First-principles data

η-Sn$_4$Au (#68) was studied in DFT-PBE, where its theoretical VBM–CBM gap equals 0.00 eV.
PbF2 (P212121) was studied in HSE06@PBE, where its theoretical VBM–CBM gap equals 5.45 eV. As measured, PbF2 (Fm-3m) has a band gap of 5.84 eV (298 K, reflectance).
Within DFT-PBE, monoclinic AlZn (#8) is found to have a theoretical VBM–CBM gap of 0.00 eV.
orthorhombic Au$_2$Li$_3$I$_5$ (#21) was studied in DFT-HSE06, where its theoretical VBM–CBM gap equals 2.92 eV.
trigonal ZnCu$_2$O$_3$ (#164) was studied in SCAN, where its theoretical VBM–CBM gap equals 0.00 eV.
Within DFT-HSE06, cubic BiAuCa is found to have a theoretical VBM–CBM gap of 0.00 eV.
monoclinic yttria was studied in DFT-PBE, where its theoretical VBM–CBM gap equals 4.03 eV. Experimentally, Y2O3 (cubic, Ia-3) has a band gap of 5.6 eV.
Within DFT-HSE06, tetragonal vanadium(V) oxide (#129) is found to have a theoretical VBM–CBM gap of 2.36 eV. Measurements on V2O5 (Pmmn) find an optical gap of 2.31 eV (powder, diffuse reflectance).